Computed values

r2SCAN meta-GGA predicts that BaSrZn2O2Te2 (P3m1) (at 300 K) has a median speed (heat carriers along the best direction) of 1.3 km/s and a median lifetime (heat carriers along the best direction) of 12 ps.
HSE06 hybrid DFT predicts that the O 1s level in high-pressure clinoenstatite (MgSiO3) has a binding energy from the valence band top of 527.78 eV.
r2SCAN+U gives NiMnF4 (I4_1md) a largest altermagnetic splitting of 0.16 eV, a mean altermagnetic splitting of 0.052 eV and a lead of the best altermagnetic order over the best other of 7.6 meV per magnetic atom.
r2SCAN+rVV10 shifted to the HSE06 gap gives KCu2IBr2 (P2_1/m) a refractive index at 589 nm (along b) of 2.03, a refractive index at 589 nm (at 38° from c) of 2.05 and a refractive index at 589 nm (at 17° from a) of 2.11.
DFT-LDA predicts that Ba2Ru3O8 (C2/m) (-1.2% isotropic strain within the (001) plane) has a density of states within about 0.4 eV of the Fermi level of 0.661 states/eV per atom.
r2SCAN+rVV10 shifted to the HSE06 gap predicts that RbKBr2 (R-3m) has an onset of direct absorption at 1 per μm of 5.60 eV, a theoretical onset above band gap of 0.01 eV, an onset of direct absorption at 10 per μm of 6.36 eV, a direct absorption at 589 nm of 0.00 per μm and an efficiency of an ideal solar cell 0.5 μm thick by direct absorption of 0.0 %.
r2SCAN meta-GGA predicts that Ga (R-3m) (remark: without LO-TO splitting) has a highest zone-center phonon frequency of 284 cm⁻¹. As measured, Ga (Cmce) has a highest zone-centre phonon of 246 cm⁻¹ (Raman scattering).
r2SCAN meta-GGA predicts that RhPtAl (I4mm) has a permittivity at 633 nm (ε1) of -4.8 and a permittivity at 633 nm (ε2) of 15.
r2SCAN meta-GGA predicts that MoVC (P21/m) has a volume of 11.7 Å³ per atom.
revPBE0 predicts that Rb2K2AuBr2Cl (P2/m) (+2.4% isotropic strain within the (001) plane) has a theoretical smallest direct gap of 4.615 eV.
r2SCAN meta-GGA predicts that Ru5Ir (P-62m) has a resistivity times mean free path along worst axis of 6.30 ×10⁻¹⁶ Ω m².
r2SCAN meta-GGA predicts that the (101) face of Nb2VC2 (C2/m) has a surface energy of 2.36 J/m².
r2SCAN+rVV10 with HSE06 band edges predicts that cubic La2O3 (110)/orthorhombic perovskite BaTiO3 (010) has a valence offset (film less substrate) of 0.30 eV and a conduction offset (film less substrate) of 1.70 eV.
r2SCAN meta-GGA gives the (110) face of MgSb2O4 (P4_2/mbc) a surface energy of 0.35 J/m².
r2SCAN+SOC gives Cs3RbK4Cl8 (R-3m) a valence spin splitting of 0.00 meV, a valence spin splitting coefficient α of 0.00 eV Å, a conduction spin splitting of 0.00 meV and a conduction spin splitting coefficient α of 0.00 eV Å.
r2SCAN meta-GGA gives Sc3InB4 (P-6m2) a net magnetic moment of 0.00 μB per atom.
r2SCAN meta-GGA predicts that Hf2NbSb (Ama2) has a formation energy of -0.29 eV per atom.
r2SCAN meta-GGA predicts that LaNiRhAl2 (P4/nmm) has a unscreened plasma energy of free electrons of 3.59 eV, a least unscreened plasma energy over polarisations of 2.66 eV, a lowest plasmon of 13.54 eV, a plasmonic quality −ε1/ε2 at 633 nm of 0.08, a sunlight absorbed by an opaque piece of 39 % and a daylight through a 10 nm film of 23 %.
r2SCAN meta-GGA gives FeB4 (Pnnm) a rms displacement along one axis at 0 K (Fe) of 0.035 Å and a rms displacement along one axis at 0 K (B) of 0.053 Å.
r2SCAN meta-GGA predicts that AgBSe2 (I-42d) has a field gradient Vzz (Ag) of 9.89 ×10²¹ V/m², a field gradient's asymmetry (Ag) of 0.00, a field gradient Vzz (B) of 0.091 ×10²¹ V/m², a field gradient's asymmetry (B) of 0.00, a quadrupole coupling size (B) of 0.089 MHz and a highest NQR line (B) of 0.045 MHz.
r2SCAN+rVV10 predicts that Ba4Te3S (Pmmm) has an isochoric specific heat at 298 K of 0.203 J/(g K).
r2SCAN+rVV10 gives PtCoO2 (11-20) grown on Ca2Ge (100) a shortest distance across of 2.16 Å and an interface dipole of 2.42 eV.
r2SCAN+rVV10 predicts that SrF2 (110) grown on PbBi2S4 (001), lattice match 2 has a work of separation of 0.373 J/m², a shortest distance across of 2.39 Å and an interface dipole of -1.41 eV.
r2SCAN+rVV10 predicts that ScS (100) grown on ThN (100) has a work of separation of 2.32 J/m², a shortest distance across of 2.20 Å and a contact potential of 0.254 eV.
HSE06 hybrid DFT gives Mg5BeNiO8 (Immm) a theoretical band gap of 3.25 eV.
r2SCAN+rVV10 predicts that UOBr (R-3m) has a reflectance (450 nm) of 12 %, a reflectance (550 nm) of 19 %, a reflectance (633 nm) of 24 % and a reflectance (650 nm) of 24 %.
r2SCAN+rVV10 gives C16H16CoN2O4 (P-1) a distance to the next valence band of its spin of 0.00 eV.
SevenNet-l3i5 (machine-learned potential) gives Li3LaSb2 (P-3m1) a lowest optical phonon at the zone centre (negative if imaginary) of 68.74 cm⁻¹.
r2SCAN+SOC predicts that Mg14FeSn (P-6m2) has an orbital moments (spins along c, Fe) of 0.110 μB and an orbital moments (spins along a, Fe) of 0.071 μB.
r2SCAN meta-GGA gives BaPt4Sn2 (I4/mcm) a formation energy of -0.63 eV per atom.
r2SCAN meta-GGA predicts that Sr2Pd6AlP (R-3m) has a sunlight absorbed by an opaque piece of 45 %, a daylight through a 10 nm film of 30 %, a width of hyperbolic range of 0.00 eV and a mean interband ε2 from 800 to 2500 nm of 37.
r2SCAN meta-GGA gives Y6As5Se (C2/m) a colour CIELAB (L*) of 65, a colour CIELAB (a*) of -2, a colour CIELAB (b*) of 0.00 and a colour CIELAB (C*) of 2.